First-principles data

Within MEAM (force field), L12 TiPt3 [Pm-3m] (at 12 GPa) is found to have a wavenumber of the lowest-lying optical phonon at the Brillouin zone centre (negative if imaginary) of 138.9 cm⁻¹. Rh2AuSn2 [P4/mbm, tetragonal] was studied in DFT-r2SCAN, where its Drude plasma frequency equals 4.29 eV, its Fermi velocity vF (rms) equals 5.07 ×10⁵ m/s, its resistivity–mean free path product (ρλ) equals 17.2 ×10⁻¹⁶ Ω m², its plasma frequency along the direction where it is lowest equals 4.24 eV, its max. plasma freq. equals 4.40 eV and its resistivity × MFP along the best axis equals 14.2 ×10⁻¹⁶ Ω m². MgMnCu2N [P4/mmm, tetragonal] was studied in MACE-MPA-0 (machine-learned potential) (remark: not the ground state), where its G_Hill equals 44.98 GPa, its aggregate Young's modulus Y (VRH) equals 118.9 GPa, its C11 equals 152.4 GPa, its C12 equals 75.31 GPa, its C13 equals 86.72 GPa and its C33 equals 216.2 GPa. the CuInSn(100) surface [P4/nmm, tetragonal] (6.7 Å thick) was studied in DFT (LDA) (remark: doubtful: it includes the strain energy of another functional's geometry), where its surface energy γ equals 0.81 J/m2. Within DFT-r2SCAN, Ca2Zn5In [Cmcm, orthorhombic] is found to have an average Bader volume per Ca atom of 14.7 Å^3, an average Bader volume per Zn atom of 20.1 Å^3 and an average Bader volume per In atom of 34.5 Å^3. PtTe [R-3m, rhombohedral] was studied in r2SCAN+rVV10 (remark: without LO-TO splitting), where its ω_max(Γ) equals 178 cm⁻¹. Experiment gives PtTe (R-3m) a highest zone-centre phonon of 185.1 cm⁻¹ (film, Raman). A Cl self-interstitial (Cl_i) in HgCd3Cl8 [R-3m, rhombohedral] was studied in r2SCAN+rVV10 with HSE06 band edges, where its FWHM at 300 K of the luminescence from hole capture by a centre of charge -1 equals 0.59 eV. Within r2SCAN+U, Mn2Ge3O8 [C2/m, monoclinic] (at T = 300 K) is found to have a single-grain lattice thermal conductivity κl (a axis, 100 nm grain) of 5.3 W/m-K, a lattice thermal conductivity κL of an individual 100 nm crystallite along the b axis of 7.3 W/m-K and a κL along c in a single 100 nm grain of 8.1 W/m-K. BaCaCrF7 [P21/c, monoclinic] was studied in DFT-HSE06, where its largest unsigned sphere-projected magnetic moment among chromium sites equals 2.41 μ_B. Ba5SrPd4 [C2/m] was studied in DFT-r2SCAN, where its shear modulus equals 9.5 GPa, its Young's modulus of elasticity equals 24.4 GPa, its Poisson ratio (ν) equals 0.29, its D_calc equals 5.03 g/cm³, its modulus of hydrostatic compression equals 18.6 GPa and its universal anisotropy equals 0.63. TaWTiRu [F-43m] was studied in DFT (LDA), where its wavenumber of the lowest-lying optical phonon at the Brillouin zone centre (negative if imaginary) equals 162.0 cm⁻¹. hexagonal NbAu2(11-20) on monoclinic Zn3Mo2O9(001) was studied in r2SCAN+rVV10 with HSE06 band edges (remark: this method failed a lab check: a barrier's change between two metals on one substrate), where its n-type SBH equals 1.63 eV and its p-type SBH equals 2.78 eV.